compound & space group & case & experiment & functional & remark & result \\
\hline
rubidium silver nickel fluoride Rb$_{2}$AgNiF$_{6}$ & Fm-3m & - & - & r2SCAN+rVV10 & - & electronic DOS in a window of about ±0.2 eV centered on the Fermi energy 0.155 states/eV per atom; spin polarization near E$_{F}$ 99.99 %; largest atomic spin magnetic moment 1.350 μB \\
Zr$_{3}$Ti$_{3}$Ge$_{2}$Si & P-62m & - & - & hybrid DFT (HSE06) & - & electronic DOS in a window of about ±0.2 eV centered on the Fermi energy 0.429 states/eV per atom \\
zirconium tantalum silicide ZrTaSi & P4/nmm & - & - & DFT (PBEsol) & doubtful & electronic DOS in a window of about ±0.2 eV centered on the Fermi energy 0.398 states/eV per atom \\
Ca-Rh-Pt compound Ca$_{2}$RhPt$_{3}$ & R-3m & - & - & MS-B86bl & - & electronic DOS in a window of about ±0.2 eV centered on the Fermi energy 0.415 states/eV per atom \\
strontium nickel ruthenium germanide SrNiRuGe$_{2}$ & I-4m2 & -3% equibiaxial strain in (001) & - & DFT (PBEsol) & - & electronic DOS in a window of about ±0.2 eV centered on the Fermi energy 0.364 states/eV per atom; elastic strain energy 17.83 meV per atom; half-trace of the in-plane stress tensor (compression negative) -5.165 GPa \\
Ta4VPd & Amm2 & +3% uniaxial strain along [100], other dimensions held & - & DFT (r2SCAN) & - & electronic DOS in a window of about ±0.2 eV centered on the Fermi energy 0.909 states/eV per atom; stress along the uniaxial loading direction (positive for tension) 7.848 GPa \\
V-Sn compound VSn & R-3m & - & - & DFT (PBEsol) & - & electronic DOS in a window of about ±0.2 eV centered on the Fermi energy 1.280 states/eV per atom; ⟨v$_{F}$⟩ 2.820 10⁵ m/s; intraband plasma frequency ω$_{p}$ (isotropic average) 4.282 eV; in-plane Drude plasma frequency 3.966 eV; ω$_{p}$ ∥ c 4.853 eV; mean ρ$_{0}$ × λ over crystal directions 9.179 10⁻¹⁶ Ω m² \\
Mn-Pt compound Mn$_{3}$Pt & Pm-3m & - & ordered moment 3 μB (for Mn, give or take 0.3, at 77 K, by neutron diffraction, on a powder) & DFT (PBEsol) & not the ground state & electronic DOS in a window of about ±0.2 eV centered on the Fermi energy 1.208 states/eV per atom; ⟨v$_{F}$⟩ 3.544 10⁵ m/s; spin polarization near E$_{F}$ 15.45 %; largest atomic spin magnetic moment 0.514 μB \\
ordered LaGe$_{0.25}$Si$_{0.75}$ & Pmm2 & (001) plane strained biaxially by +1.5%, remaining dimensions unchanged & - & DFT (r2SCAN) & - & electronic DOS in a window of about ±0.2 eV centered on the Fermi energy 0.866 states/eV per atom; elastic strain energy 5.793 meV per atom; half-trace of the in-plane stress tensor (compression negative) 2.311 GPa \\
titanium niobium nitride Ti$_{2}$NbN$_{3}$ & Immm & - & - & hybrid DFT (HSE06) & - & electronic DOS in a window of about ±0.2 eV centered on the Fermi energy 0.314 states/eV per atom; modulus of rigidity (Hill average) 195.5 GPa; modulus of elasticity (Hill average) 488.2 GPa; Voigt-Reuss-Hill Poisson ratio ν$_{VRH}$ 0.249; polycrystalline longitudinal elastic wave velocity v$_{l}$ 9.433 km/s; transverse acoustic velocity v$_{T}$ in polycrystalline form 5.457 km/s \\
strontium platinum silver phosphide Sr$_{2}$Pt$_{4}$AgP$_{3}$ & P-4m2 & - & - & N12 & doubtful & electronic DOS in a window of about ±0.2 eV centered on the Fermi energy 0.394 states/eV per atom \\
Pb$_{2}$ZnSe$_{2}$Te & P-3m1 & - & - & DFT-LDA & - & electronic DOS in a window of about ±0.2 eV centered on the Fermi energy 0.053 states/eV per atom \\
B2 CoFe & Pm-3m & +1.5% equibiaxial strain in (110) & unstrained CoFe (Pm-3m): ordered moment 2.9 μB (for Fe) & hybrid DFT (HSE06) & - & electronic DOS in a window of about ±0.2 eV centered on the Fermi energy 0.156 states/eV per atom; spin polarization near E$_{F}$ 49.73 %; largest atomic spin magnetic moment 3.309 μB \\
ordered HfSi$_{0.5}$Ge$_{0.5}$ & Fm-3m & at 12 GPa & - & optB88-vdW & - & electronic DOS in a window of about ±0.2 eV centered on the Fermi energy 1.175 states/eV per atom; ⟨v$_{F}$⟩ 3.582 10⁵ m/s \\
CaPd2GaGe & P4/nmm & (100) surface, 8.3 Å film & - & hybrid DFT (HSE06) & - & electronic DOS in a window of about ±0.2 eV centered on the Fermi energy 0.402 states/eV per atom \\
titanium aluminum carbide Ti$_{2}$AlC & R-3m & -1.5% equibiaxial strain in (11-20) & - & DFT (PBEsol) & - & electronic DOS in a window of about ±0.2 eV centered on the Fermi energy 0.363 states/eV per atom; ⟨v$_{F}$⟩ 3.964 10⁵ m/s; elastic strain energy 6.560 meV per atom; half-trace of the in-plane stress tensor (compression negative) -5.224 GPa \\
Cd$_{3}$MnS$_{3}$Se & P4/mmm & - & - & DFT (r2SCAN) & not the ground state & electronic DOS in a window of about ±0.2 eV centered on the Fermi energy 0.044 states/eV per atom; spin polarization near E$_{F}$ 69.01 %; largest atomic spin magnetic moment 4.529 μB \\
MnCoPt2Ni2 & P2/m & - & - & DFT-LDA & - & electronic DOS in a window of about ±0.2 eV centered on the Fermi energy 1.412 states/eV per atom; spin polarization near E$_{F}$ 1.95 %; largest atomic spin magnetic moment 3.135 μB \\
Sc-Pd-Cu compound Sc$_{2}$PdCu & P4/mmm & keeping the Sc$_{2}$PdAg lattice & - & WC & - & electronic DOS in a window of about ±0.2 eV centered on the Fermi energy 0.836 states/eV per atom; ⟨v$_{F}$⟩ 4.387 10⁵ m/s \\
Ni-Rh-Ti compound NiRh$_{2}$Ti$_{3}$ & P-3m1 & - & - & SCAN & - & electronic DOS in a window of about ±0.2 eV centered on the Fermi energy 1.048 states/eV per atom \\
Ca-Mg-Ni-Ga compound CaMgNiGa$_{2}$ & P4/mmm & - & - & LAK & - & electronic DOS in a window of about ±0.2 eV centered on the Fermi energy 0.447 states/eV per atom \\
Nb3S2Te4 & P3m1 & at 4.5 GPa & - & MS-B86bl & - & electronic DOS in a window of about ±0.2 eV centered on the Fermi energy 0.988 states/eV per atom \\
Np-Rh-In compound Np$_{2}$Rh$_{2}$In & P4/mbm & - & - & hybrid DFT (HSE06) & - & electronic DOS in a window of about ±0.2 eV centered on the Fermi energy 0.509 states/eV per atom; spin polarization near E$_{F}$ 13.89 %; largest atomic spin magnetic moment 3.154 μB \\
lead iron oxide PbFeO$_{3}$ & Pm-3m & - & PbFeO3 (charge-ordered orthorhombic perovskite superstructure, Cmcm): ordered moment 3.8 μB (for Fe, 2 K, neutron powder diffraction) & optB88-vdW & - & electronic DOS in a window of about ±0.2 eV centered on the Fermi energy 0.293 states/eV per atom; spin polarization near E$_{F}$ -12.91 %; largest atomic spin magnetic moment 2.774 μB \\
Er-Al compound ErAl$_{2}$ & P6/mmm & - & - & DFT (PBEsol) & doubtful: the run may have ended in a false, metastable or unconverged electronic or spin state & electronic DOS in a window of about ±0.2 eV centered on the Fermi energy 3.233 states/eV per atom; ⟨v$_{F}$⟩ 0.835 10⁵ m/s; spin polarization near E$_{F}$ -84.75 % \\
HfN & - & (11-20) film, about 8 Å thick, with Mo for the outermost Hf & - & hybrid DFT (HSE06) & - & electronic DOS in a window of about ±0.2 eV centered on the Fermi energy 0.348 states/eV per atom \\
barium hafnium tantalum oxide Ba$_{2}$HfTaO$_{6}$ & P4/mmm & - & - & DFT (r2SCAN) & - & electronic DOS in a window of about ±0.2 eV centered on the Fermi energy 0.244 states/eV per atom; modulus of rigidity (Hill average) 99.68 GPa; modulus of elasticity (Hill average) 253.5 GPa; elastic modulus C$_{11}$ 312.2 GPa; elastic modulus C$_{12}$ 146.7 GPa; elastic modulus C$_{13}$ 95.94 GPa \\
scandium hafnium nitride ScHfN & P-6m2 & - & - & hybrid DFT (HSE06) & - & electronic DOS in a window of about ±0.2 eV centered on the Fermi energy 0.232 states/eV per atom; modulus of rigidity (Hill average) 89.39 GPa; modulus of elasticity (Hill average) 220.5 GPa; elastic modulus C$_{11}$ 327.0 GPa; elastic modulus C$_{12}$ 84.10 GPa; elastic modulus C$_{13}$ 46.59 GPa \\
Ca-Zn compound CaZn & Pm-3m & - & - & DFT (r2SCAN) & - & electronic DOS in a window of about ±0.2 eV centered on the Fermi energy 0.621 states/eV per atom; ⟨v$_{F}$⟩ 6.993 10⁵ m/s; intraband plasma frequency ω$_{p}$ (isotropic average) 6.323 eV; mean ρ$_{0}$ × λ over crystal directions 10.12 10⁻¹⁶ Ω m² \\
Ba-Pt-Ni compound Ba$_{2}$PtNi & R3m & (11-20) face, 6.5 Å thick film & - & DFT (PBEsol) & - & electronic DOS in a window of about ±0.2 eV centered on the Fermi energy 0.930 states/eV per atom; spin polarization near E$_{F}$ -5.10 %; largest atomic spin magnetic moment 0.399 μB \\
Nb-Pt-Pd compound NbPt$_{4}$Pd$_{2}$ & - & (110)-oriented film, film thickness ~11 Å, plane indexed on the ordered lattice, Au replacing the outermost Pd atoms & - & DFT (PBEsol) & - & electronic DOS in a window of about ±0.2 eV centered on the Fermi energy 0.682 states/eV per atom \\
W-Co-Al compound WCo$_{3}$Al$_{2}$ & P4/mmm & -0.75% equibiaxial strain in (001) & - & r2SCAN+rVV10 & - & electronic DOS in a window of about ±0.2 eV centered on the Fermi energy 0.379 states/eV per atom; elastic strain energy 1.825 meV per atom; half-trace of the in-plane stress tensor (compression negative) -3.352 GPa \\